Computed values

r²SCAN gives orthorhombic GaPt2Mn2Li (No. 47) a shear modulus of elasticity of 54 GPa and a Young's modulus of 141 GPa. r²SCAN predicts that ErPdP (Pnma) has a shear modulus of elasticity of 68.2 GPa, a Young's modulus of 174 GPa, a Poisson ratio (ν) of 0.28, a mass density of 9.67 g/cc, a K of 128 GPa and an A^U of 0.16. r²SCAN predicts that LaRh5Sb2 (Immm) has a shear modulus of elasticity of 52.9 GPa, a Young's modulus of 143 GPa, a Poisson ratio (ν) of 0.35, a mass density of 9.98 g/cc, a K of 154 GPa and an A^U of 0.52. Measurements on MgF2 (P42/mnm) find a shear modulus of 54.7 GPa, a density of 3.18 g/cm³ (Irtran-1) and a bulk modulus of 105.1 GPa (Brillouin scattering at room temperature). Measurements on MgF2 (rutile, P42/mnm) find a Poisson's ratio of 0.26 (single crystal). Measurements on MgF2 (tetragonal, P42/mnm) find a Young's modulus of 138.5 GPa. r²SCAN gives tetragonal MgF2 (No. 141) a shear modulus of elasticity of 34.2 GPa, a Young's modulus of 89.7 GPa, a Poisson ratio (ν) of 0.31, a mass density of 2.88 g/cc, a K of 75.8 GPa and an A^U of 1.6. r2SCAN+U predicts that rhombohedral K2FeSe2O6 (No. 166) has a shear modulus of elasticity of 19 GPa and a Young's modulus of 52 GPa. r2SCAN+rVV10 gives Ge2SeS (P21/m) a shear modulus of elasticity of 21.6 GPa, a Young's modulus of 52.3 GPa, a Poisson ratio (ν) of 0.21, a mass density of 4.76 g/cc, a K of 26.2 GPa and an A^U of 1.5. r2SCAN+U predicts that triclinic Y2CoS2O14Te2 (No. 2) has a shear modulus of elasticity of 25.4 GPa, a Young's modulus of 61.7 GPa, a Poisson ratio (ν) of 0.21, a mass density of 4.28 g/cc, a K of 29.1 GPa and an A^U of 2.2. r²SCAN gives BaSrV4N8 (P-31m) a shear modulus of elasticity of 47 GPa and a Young's modulus of 122 GPa. r²SCAN gives tetragonal Pd4NiV5 (No. 123) a shear modulus of elasticity of 78.0 GPa, a Young's modulus of 202 GPa, a Poisson ratio (ν) of 0.30, a mass density of 8.92 g/cc, a K of 165 GPa and an A^U of 2.3. r2SCAN+rVV10 gives RbCuBr3 (I4/mmm) a shear modulus of elasticity of 7.5 GPa, a Young's modulus of 20.1 GPa, a Poisson ratio (ν) of 0.34, a mass density of 4.64 g/cc, a K of 19.9 GPa and an A^U of 5.2. r²SCAN predicts that Sc3N2Se (P63/mmc) has a shear modulus of elasticity of 115 GPa and a Young's modulus of 277 GPa. r2SCAN+rVV10 predicts that triclinic C15H11NOS2 (No. 2) has a shear modulus of elasticity of 4.5 GPa, a Young's modulus of 12.0 GPa, a Poisson ratio (ν) of 0.32, a mass density of 1.51 g/cc, a K of 10.6 GPa and an A^U of 4.6.